BaBi2ZrO6 (space group R-3), at 1.5 GPa; r2SCAN (remark: without LO-TO splitting); highest phonon wavenumber at q = 0 (without LO–TO splitting) 647 cm⁻¹
monoclinic Mn4SiO4(TeO3)Cl2 (space group P21/m); r2SCAN+U+rVV10 (remark: without LO-TO splitting); highest phonon wavenumber at q = 0 (without LO–TO splitting) 940 cm⁻¹
TiSeTe (space group P-3m1); r2SCAN+D3(BJ) (remark: without LO-TO splitting); highest phonon wavenumber at q = 0 (without LO–TO splitting) 302 cm⁻¹
orthorhombic Nb2TiVO8 (space group Imm2); PET-OMat-S (machine-learned potential) (remark: without LO-TO splitting); highest phonon wavenumber at q = 0 (without LO–TO splitting) 737 cm⁻¹
tetragonal Ta2Sn (space group I4/mmm); r2SCAN (remark: without LO-TO splitting); highest phonon wavenumber at q = 0 (without LO–TO splitting) 197 cm⁻¹
tetragonal YSc3Cu4 (space group P4/mmm); PBEsol (remark: without LO-TO splitting); highest phonon wavenumber at q = 0 (without LO–TO splitting) 239 cm⁻¹
monoclinic niobium diarsenide (space group C2/m), +1.5% biaxial strain in (001), no Poisson relaxation; r2SCAN (remark: without LO-TO splitting); highest phonon wavenumber at q = 0 (without LO–TO splitting) 276 cm⁻¹; vs experiment: unstrained NbAs2 (monoclinic, C2/m): highest zone-centre phonon = 300 cm⁻¹ (single crystal, 10 K, polarized Raman scattering)
Sc2Sn2O7 (space group Fd-3m); SevenNet-l3i5 (machine-learned potential) (remark: without LO-TO splitting); highest phonon wavenumber at q = 0 (without LO–TO splitting) 739 cm⁻¹
SbSO (space group I4/mmm); HISS (remark: without LO-TO splitting); highest phonon wavenumber at q = 0 (without LO–TO splitting) 567 cm⁻¹
rock salt barium monoselenide (space group Fm-3m); revPBE (remark: without LO-TO splitting); highest phonon wavenumber at q = 0 (without LO–TO splitting) 93 cm⁻¹; vs experiment: highest zone-centre phonon = 100 cm⁻¹ (infrared reflection TO mode)
tetragonal FeNiAl2 (space group P4/mmm); LDA (remark: doubtful: differences from other cells or methods may come from unequal k-meshes, smearings or other settings; without LO-TO splitting); highest phonon wavenumber at q = 0 (without LO–TO splitting) 403 cm⁻¹
monoclinic lithium propanoate (space group P21/c); r2SCAN+rVV10 (remark: without LO-TO splitting); highest phonon wavenumber at q = 0 (without LO–TO splitting) 3112 cm⁻¹
roquesite (copper indium disulfide), ε_biax = +1.5% in the (001) plane; r2SCAN (remark: without LO-TO splitting); highest phonon wavenumber at q = 0 (without LO–TO splitting) 313 cm⁻¹; vs experiment: unstrained CuInS2 (I-42d): highest zone-centre phonon = 328 cm⁻¹ (infrared spectroscopy)
trigonal CsAu3Se2 (space group P-3m1); r2SCAN+rVV10 (remark: without LO-TO splitting); highest phonon wavenumber at q = 0 (without LO–TO splitting) 243 cm⁻¹
orthorhombic Au4NiGa (space group Cmmm); PBEsol (remark: without LO-TO splitting); highest phonon wavenumber at q = 0 (without LO–TO splitting) 196 cm⁻¹
cubic IrAg7 (space group Fm-3m); BEEF-vdW (remark: without LO-TO splitting); highest phonon wavenumber at q = 0 (without LO–TO splitting) 170 cm⁻¹
YCu2F6 (space group C2/m); r2SCAN (remark: without LO-TO splitting); highest phonon wavenumber at q = 0 (without LO–TO splitting) 468 cm⁻¹
monoclinic silver(I) carbonate, shear strain of +0.75% between the [001] and [010] directions; r2SCAN (remark: without LO-TO splitting); highest phonon wavenumber at q = 0 (without LO–TO splitting) 1515 cm⁻¹
Rn (space group P63/mmc), at 3 GPa; r2SCAN+D3(BJ) (remark: without LO-TO splitting); highest phonon wavenumber at q = 0 (without LO–TO splitting) 69 cm⁻¹
monoclinic BiMoO4F (space group C2/m); r2SCAN (remark: without LO-TO splitting); highest phonon wavenumber at q = 0 (without LO–TO splitting) 954 cm⁻¹
tetragonal Ti4As5 (space group I4/m); HSE06 (remark: without LO-TO splitting); highest phonon wavenumber at q = 0 (without LO–TO splitting) 285 cm⁻¹
MgGa2Te3Se (space group P1); r2SCAN+rVV10 (remark: without LO-TO splitting); highest phonon wavenumber at q = 0 (without LO–TO splitting) 276 cm⁻¹
hexagonal KZnBe3F9 (space group P-6c2); r2SCAN (remark: without LO-TO splitting); highest phonon wavenumber at q = 0 (without LO–TO splitting) 993 cm⁻¹
InMnAu2 (space group Fm-3m); r2SCAN (remark: without LO-TO splitting); highest phonon wavenumber at q = 0 (without LO–TO splitting) 143 cm⁻¹